DFT results

Fr₂NaHgF₆ in Fm3̄m, no. 225; DFT (r2SCAN); cell volume per atom 18.7 Å^3/atom
Pd₅SbGe in P4/mmm, no. 123; MACE-MPA-0 (machine-learned potential); cell volume per atom 16.7 Å^3/atom
Cs₃CuHg₂Cl₉ in P3̄m1, no. 164; r²SCAN+rVV10; cell volume per atom 27.2 Å^3/atom
Zr₂GaSb₃ in P4̄m2, no. 115; PET-OMAD-S (machine-learned potential); cell volume per atom 21.9 Å^3/atom
Sc₈PtIn₃ in P6₃mc, no. 186; DFT (r2SCAN); cell volume per atom 22.5 Å^3/atom
Zn3TaNb2F18 in Immm; DFT (r2SCAN); cell volume per atom 16.0 Å^3/atom
Mg₃Zn₂Ga₉ in Immm, no. 71; DFT (r2SCAN); cell volume per atom 17.8 Å^3/atom
Fr₂BeSe₂ in C2/m, no. 12; r²SCAN+rVV10; cell volume per atom 39.3 Å^3/atom
Ba2BiTe in Cmcm; r²SCAN+rVV10; cell volume per atom 42.7 Å^3/atom
CeCo₂Cl₈ in C2/c, no. 15; r²SCAN+U+rVV10; cell volume per atom 23.1 Å^3/atom
C18H16CuNa2O16 in P-1; r²SCAN+rVV10; cell volume per atom 9.2 Å^3/atom
BeRuTi₂ in P4/mmm, no. 123; DFT (PBEsol); cell volume per atom 13.5 Å^3/atom
Ti2SbS in R3m; OFR2; cell volume per atom 17.5 Å^3/atom
YScAu₄ in C2/m, no. 12; DFT (PBEsol); cell volume per atom 19.0 Å^3/atom
AgBC₄P₂N₂ in Cmm2, no. 35; DFT (PBEsol); cell volume per atom 21.9 Å^3/atom
CaZn₃O₄ in Amm2, no. 38; SevenNet-0 (machine-learned potential); cell volume per atom 14.2 Å^3/atom
hexagonal-diamond Ge in P63/mmc; PET-OMAD-S (machine-learned potential); cell volume per atom 22.8 Å^3/atom; vs measured: Ge (Fd-3m): volume 22.63 Å³/atom (diffraction)
CdI2-type titanium(II) chloride; DFT (r2SCAN) (remark: it relaxed far from the starting structure); cell volume per atom 49.7 Å^3/atom
Ga₇P₄As₃ in R3m, no. 160; GFN1-xTB (tight binding); cell volume per atom 23.1 Å^3/atom
Li2YAlO4 in I-42m; DFT (PBEsol); cell volume per atom 10.1 Å^3/atom
Ag₂CuO(SeO₃) in P1̄, no. 2; r²SCAN+rVV10; cell volume per atom 13.9 Å^3/atom
PtAu in P4/nmm, no. 129; DFT (r2SCAN); cell volume per atom 16.4 Å^3/atom
Ba₅Ga₅Sb in P6̄m2, no. 187; DFT (r2SCAN); cell volume per atom 30.9 Å^3/atom
Gd₂MnAl₃ in R3̄m, no. 166; DFT (r2SCAN); cell volume per atom 20.4 Å^3/atom
LiCoSi₂O₆ in R3, no. 146; DFT (PBEsol); cell volume per atom 7.9 Å^3/atom
AgMgZn₄ in P6̄, no. 174; rVV10; cell volume per atom 16.4 Å^3/atom
NbS₂Cl₂ in C2/m, no. 12; r²SCANh; cell volume per atom 23.0 Å^3/atom; vs measured: volume 21.90 Å³/atom (diffraction)
LaSc₂NC₂ in P3̄m1, no. 164; DFT (r2SCAN); cell volume per atom 14.5 Å^3/atom
RuIr₂O₇ in P2₁2₁2, no. 18; r²SCAN+rVV10; cell volume per atom 10.4 Å^3/atom
Zr₂CuZn in P4/mmm, no. 123; DFT (r2SCAN); cell volume per atom 17.8 Å^3/atom
Ba₂HfO₄ in I4/mmm, no. 139; SevenNet-0 (machine-learned potential); cell volume per atom 17.1 Å^3/atom
Rb₄PoO₄ in P1̄, no. 2; DFT (r2SCAN); cell volume per atom 23.5 Å^3/atom